Computed values

Calculations on C2H2Cl4 (P2_1/c, no. 14) with HSE06+D3(BJ) yield a calculated E_gap of 6.8 eV.
With r2SCAN, we obtain for Zr4CuN2 (Cmcm) a calculated E_gap of 0.0 eV.
With HLE17, we obtain for sulvanite Cu3VS4 (at the r²SCAN equilibrium geometry) a calculated E_gap of 1.2 eV. In experiments on it, the band gap is 1.3 eV (infrared absorption edge).
With HSE06, we obtain for Au3Ag4 (I4/mmm, no. 139) a calculated E_gap of 0.0 eV.
Calculations on C18H8N4O2 (C2/m, no. 12) (at 4 GPa) with rVV10 yield a calculated E_gap of 1.1 eV.
With PBEsol+DMFT, we obtain for MgRuGa (Cmcm) a calculated E_gap of 0.0 eV.
With HSE06, we obtain for wurtzite MgSe (P63mc) (-2.25% uniaxial strain along [11-20], other dimensions held) a calculated E_gap of 3.7 eV. Experiment gives unstrained MgSe (zincblende, F-43m) a band gap of 4.0 eV.
With HSE06, we obtain for BaCaAg2P2 (P-3m1) a calculated E_gap of 0.6 eV.
Calculations on Ti2Rh (C2/m, no. 12) with HSE06 yield a calculated E_gap of 0.0 eV. When Ti2Rh (phase not stated) is measured, the band gap is 0 eV (a metal, no gap).
With PBEsol+DMFT, we obtain for Mn2SnSe4 (I-42m, no. 121) (using the Mn2GeSe4 cell parameters) a calculated E_gap of 0.6 eV.
Calculations on Na2GeBr2Cl2 (Cmmm, no. 65) with HISS yield a calculated E_gap of 4.0 eV.
With HSE06, we obtain for Hg3AsSe4I (P63mc) a calculated E_gap of 2.0 eV. In the lab, it shows a band gap of 2.13 eV (optical absorption).
With HSE06, we obtain for CsMnI2Br (I4cm) a calculated E_gap of 3.4 eV.
With HSE06, we obtain for NaMgBeF5 (C2/c, no. 15) a calculated E_gap of 9.5 eV.
Calculations on BaEu2ZnO5 (Pnma, no. 62) with HSE06 yield a calculated E_gap of 3.0 eV.
Calculations on Sm-211 (BaSm2CuO5) with PBE0 (remark: 4f levels left out) yield a calculated E_gap of 4.4 eV.